Simulation summary

Calculations on RbPb2CeCl8 (P2/m) with r2SCAN+U shifted to the HSE06 gap yield a zero-frequency electronic refractive index of 1.72, an electronic dielectric constant of 2.96, an index of refraction at 589 nm of 1.75, a birefringence in the long-wavelength limit of 0.055, a birefringence at 589 nm of 0.058 and an Abbe number of 38. Calculations on the Pd_Zr–Zr_Pd double antisite in D024 ZrPd3 (charge: 0) with DFT (r2SCAN) yield a formation energy of a close antisite pair of 2.83 eV. With rev-vdW-DF2, we obtain for HfPtVS6 (P-31c) a density of states within about 0.4 eV of the Fermi energy of 0.402 states/eV per atom, a spin polarisation in the vicinity of the Fermi level of 85.73 %, a highest spin moment of any atom of 1.082 μB and an E − E(P312 ordering) of -0.344 meV atom⁻¹. Calculations on the (100) surface of Ta7Mo (I4/mmm) (6.9 Å film) with DFT-PBEsol yield an E_vac − EF of 4.87 eV. With r2SCAN+U+rVV10, we obtain for Ag3WCl8 (C222) a Bader volume averaged over Ag sites of 20.6 Å³, a Bader volume averaged over W sites of 11.8 Å³ and a Bader volume averaged over Cl sites of 28.5 Å³. With DFT (r2SCAN), we obtain for W4Mo3 (I4/mmm) a bulk modulus B of 299 GPa. Calculations on BiF3 (P-3c1) with hybrid DFT (HSE06) yield an electronic dielectric constant of 3.47, a real part of the refractive index of 1.86, a double refraction of 0.009, a below-bandgap Fresnel reflectance of 0.091 and an electronic polarizability αe of 5.54 Å³ per formula unit. As measured, BiF3 (cubic, Fm-3m) has a refractive index of 1.74 (at 589 nm). Calculations on CoPd2Al3 (P4/mmm) with DFT (r2SCAN) yield a width of the photon-energy range with hyperbolic dispersion of 0.00 eV and an absorptive part ε2 of the interband dielectric function averaged from 800 to 2500 nm of 27. Calculations on neutral v_Hg in ordered Hg0.4Cd0.4Zn0.2Te (I-4m2) (Hg-rich) with r2SCAN+rVV10 yield an E_f of 1.25 eV. Calculations on Ba2CdO3 (P-3m1) with rSCAN yield a calculated Eg of 2.20 eV. Calculations on positive charge carriers (holes) in AgCuHgSiSe4 (I-4) with HSE06 + spin-orbit coupling yield a maximum power factor per unit relaxation time (PF/τ) for Seebeck magnitudes ≥ 100 μV/K at 300 K of 13 ×10¹⁰ W/(m K² s). With DFT (r2SCAN), we obtain for ordered Ba0.5Sr0.5ZrO3 (Imm2) (+2% uniaxial strain along [100]) a volume per atom of 14.6 Å3/atom. With DFT (r2SCAN), we obtain for Ti2Nb3Mo4 (P-3m1) an ε″ (interband, 0.5 eV) of 144, an ε″ (interband, 0.75 eV) of 74, an ε″ (interband, 1 eV) of 40, an ε″ (interband, 1.25 eV) of 27, an ε″ (interband, 1.5 eV) of 28 and an ε″ (interband, 2 eV) of 26. With DFT (r2SCAN), we obtain for SrBiO2Br (Cmcm) (at 600 K) a wavenumber below which vibrational modes carry 50% of the heat current of 51 cm⁻¹ and a wavenumber below which vibrational modes carry 90% of the heat current of 369 cm⁻¹. Calculations on Na3In3SeS5 (P31m) with hybrid DFT (HSE06) yield a lowest zone-center optical phonon frequency (negative if imaginary) of 80.04 cm⁻¹. Calculations on the (11-20) face of Na4AgI5 (R-3m) (8.9 Å film) with DFT-PBEsol yield a surface energy γ of 0.19 J/m^2. With r2SCAN0, we obtain for FeSi-type PdGa a volume per atom of 14.5 Å3/atom. When it is measured, the volume is 14.68 Å³/atom (295 K, diffraction). With hybrid DFT (HSE06), we obtain for HfAlC2 (P4/mmm) (+2.4% uniaxial strain along [001]) a lowest zone-center optical phonon frequency (negative if imaginary) of 168.7 cm⁻¹. With DFT (r2SCAN), we obtain for η-W3Ni3C a W-site Vzz of 25.1 ×10²¹ V/m², a quadrupole asymmetry parameter for tungsten of 0.45 and a C-site Vzz of -0.04 ×10²¹ V/m². With hybrid DFT (HSE06), we obtain for the (110) face of Sc5RuPd4 (P4/mmm) (4.6 Å film) an E_vac − EF of 3.52 eV. Calculations on Zr3VPd12 (P4/mmm) with DFT (r2SCAN) yield a heat of formation of -0.70 eV/atom. Calculations on ReO3-type tungsten trioxide (+3.6% biaxial strain in the (111) plane) with DFT-PBEsol yield a volume per atom of 14.2 Å3/atom. In experiments on unstrained WO3 (P21/c), the volume is 13.22 Å³/atom (diffraction). With PBEsol + spin-orbit coupling, we obtain for D022 TaGa3 a plasma energy ħω_p of 2.2 eV, a vF,rms of 0.43 ×10⁶ m/s, an electronic density of states N(EF) for both spin directions of 0.16 per eV per atom, a λ of 0.15, a transport electron-phonon coupling constant of 0.16 and a median phonon energy weighted by α_tr²F(ω)/ω of 15 meV. With r2SCAN+rVV10 and r2SCAN, we obtain for ordered Mg0.5Cd0.5Te (Pmc21) a Frohlich constant for electrons of 0.478, an e⁻ polaron binding energy of 12 meV, an effective mass of the electron polaron of 0.17 mₑ, a valence-band Fröhlich constant of 1.12, a binding energy of the hole polaron of 29 meV and a hole polaron effective mass of 1.2 mₑ.